Computed values

GLLB-SC gives zinc blende ZnTe a calculated band gap of 2.11 eV. In experiments on it, the band gap is 2.39 eV (2 K).
PET-OMAD-S (machine-learned potential) predicts that InAl5P3As3 (P1, triclinic) has a bulk modulus of 72 GPa.
DFT-PBEsol predicts that TiMoN (R3m) (on the lattice of TiMoC) (remark: without LO-TO splitting) has a highest zone-center phonon of 574 cm⁻¹.
r²SCAN+rVV10 predicts that Ru2LaP2 (I4/mmm, tetragonal) has a magnetic moment of 0.00 μB per atom.
DFT-PBEsol gives Li8SeS3 (Pm-3m) a static dielectric constant of 7.6.
DFT (r2SCAN) gives Ag2CoTe2 (Ibam) a magnetic moment of 0.00 μB per atom.
r²SCAN+rVV10 predicts that AlCaGe (P-6m2, hexagonal) has a density of 3.42 g/cm³, a cohesive energy of 3.87 eV/atom and a states at Fermi level of 0.322 per eV per atom.
DFT-PBE predicts that NbBaCsSe4 (P21/m, monoclinic) has a volume of 38.3 Å³ per atom.